Simulation summary

K2Sn2O3 [I213] by r²SCAN (remark: without LO-TO splitting) → highest phonon wavenumber at q = 0 (without LO–TO splitting) 657 cm-1
In2AlP2As [No. 119] by PET-OMAD-S (machine-learned potential) (remark: without LO-TO splitting) → highest phonon wavenumber at q = 0 (without LO–TO splitting) 393 cm-1
α-LiAlO2 [No. 166] by GGA-PBE (remark: without LO-TO splitting) → highest phonon wavenumber at q = 0 (without LO–TO splitting) 706 cm-1
ZrIrBi [F-43m] by r²SCAN (remark: without LO-TO splitting) → highest phonon wavenumber at q = 0 (without LO–TO splitting) 182 cm-1
ScInN2 [No. 160] by PET-OMat-S (machine-learned potential) (remark: without LO-TO splitting) → highest phonon wavenumber at q = 0 (without LO–TO splitting) 565 cm-1
CdHg4S5 [I-4m2] by MACE-MPA-0 (machine-learned potential) (remark: without LO-TO splitting) → highest phonon wavenumber at q = 0 (without LO–TO splitting) 251 cm-1
NiCuSn [No. 107] by MACE-MPA-0 (machine-learned potential) (remark: without LO-TO splitting) → highest phonon wavenumber at q = 0 (without LO–TO splitting) 206 cm-1
huntite-type HoAl3(BO3)4 by r²SCAN (remark: without LO-TO splitting) → highest phonon wavenumber at q = 0 (without LO–TO splitting) 1348 cm-1
LiF2 [No. 12] by r²SCAN+rVV10 (remark: without LO-TO splitting) → highest phonon wavenumber at q = 0 (without LO–TO splitting) 819 cm-1
KAsS2 [No. 166] by PET-OMat-S (machine-learned potential) (remark: without LO-TO splitting) → highest phonon wavenumber at q = 0 (without LO–TO splitting) 269 cm-1
rhombohedral NaN3 by GGA-PBEsol (remark: without LO-TO splitting) → highest phonon wavenumber at q = 0 (without LO–TO splitting) 2251 cm-1
B2 AuMg [Pm-3m] by PET-OMAD-S (machine-learned potential) (remark: without LO-TO splitting) → highest phonon wavenumber at q = 0 (without LO–TO splitting) 205 cm-1
TaGeC2 [No. 160] by r²SCAN (remark: without LO-TO splitting) → highest phonon wavenumber at q = 0 (without LO–TO splitting) 635 cm-1
HfZrCN [No. 123] by r²SCAN (remark: without LO-TO splitting) → highest phonon wavenumber at q = 0 (without LO–TO splitting) 542 cm-1
Mg3Sb2 [P-3m1] by GGA-PBEsol (remark: without LO-TO splitting) → highest phonon wavenumber at q = 0 (without LO–TO splitting) 246 cm-1
elpasolite (K2NaAlF6) by r²SCAN (remark: without LO-TO splitting) → highest phonon wavenumber at q = 0 (without LO–TO splitting) 590 cm-1; vs experimental value: highest zone-centre phonon 590 cm⁻¹ (infrared band)
hexagonal La2O2S [P-3m1], at 16 GPa by GGA-PBEsol (remark: without LO-TO splitting) → highest phonon wavenumber at q = 0 (without LO–TO splitting) 442 cm-1
K2PtBr4 [No. 123], biaxial ε∥ = +2%, (001) plane by GGA-PBEsol (remark: without LO-TO splitting) → highest phonon wavenumber at q = 0 (without LO–TO splitting) 233 cm-1; vs experimental value: unstrained K2PtBr4 (P4/mmm): highest zone-centre phonon 232 cm⁻¹ (powder, far-infrared transmission)
Rb3TaO4 [No. 62] by r²SCAN+rVV10 (remark: without LO-TO splitting) → highest phonon wavenumber at q = 0 (without LO–TO splitting) 848 cm-1
cubic BaF2 [Fm-3m], -1% biaxial strain in the (111) plane by GGA-PBEsol (remark: without LO-TO splitting) → highest phonon wavenumber at q = 0 (without LO–TO splitting) 250 cm-1; vs experimental value: unstrained BaF2 (fluorite, Fm-3m): highest zone-centre phonon 240.9 cm⁻¹ (single crystal, 300 K, Raman spectroscopy)
IrCu [No. 187] by PET-MAD-S 1.6 (machine-learned potential) (remark: without LO-TO splitting) → highest phonon wavenumber at q = 0 (without LO–TO splitting) 249 cm-1
LiGaO2 [No. 141] by GGA-PBEsol (remark: without LO-TO splitting) → highest phonon wavenumber at q = 0 (without LO–TO splitting) 573 cm-1
thortveitite (Sc2Si2O7) [C2/m] by r²SCAN (remark: without LO-TO splitting) → highest phonon wavenumber at q = 0 (without LO–TO splitting) 1160 cm-1
ZrSiC2 [R3m] by PET-OMat-S (machine-learned potential) (remark: without LO-TO splitting) → highest phonon wavenumber at q = 0 (without LO–TO splitting) 749 cm-1
rock salt AgCl [No. 225], 4 GPa by GGA-PBEsol (remark: without LO-TO splitting) → highest phonon wavenumber at q = 0 (without LO–TO splitting) 145 cm-1; vs experimental value: AgCl (Fm-3m) at ambient pressure: highest zone-centre phonon 119 cm⁻¹ (25 K, far-infrared reflection)
NaAlBrCl3 [No. 8] by r²SCAN+rVV10 (remark: without LO-TO splitting) → highest phonon wavenumber at q = 0 (without LO–TO splitting) 484 cm-1
L12 LuAl3 by GGA-PBEsol (remark: without LO-TO splitting) → highest phonon wavenumber at q = 0 (without LO–TO splitting) 291 cm-1
HgZnSe2 [P3m1] by LDA (remark: without LO-TO splitting) → highest phonon wavenumber at q = 0 (without LO–TO splitting) 217 cm-1
NaInAl2Te4 [I422] by r²SCAN+rVV10 (remark: without LO-TO splitting) → highest phonon wavenumber at q = 0 (without LO–TO splitting) 341 cm-1
SrZn2P2 [No. 164], +1.5% shear, axes [11-20] and [0001] by GGA-PBEsol (remark: without LO-TO splitting) → highest phonon wavenumber at q = 0 (without LO–TO splitting) 298 cm-1; vs experimental value: SrZn2P2 (P-3m1): highest zone-centre phonon 313 cm⁻¹ (film, Raman)
Cd2ZnGe [No. 216] by GGA-PBEsol (remark: without LO-TO splitting) → highest phonon wavenumber at q = 0 (without LO–TO splitting) 111 cm-1
γ-TiAl, biaxial ε∥ = -1.5%, (001) plane by GGA-PBEsol (remark: without LO-TO splitting) → highest phonon wavenumber at q = 0 (without LO–TO splitting) 309 cm-1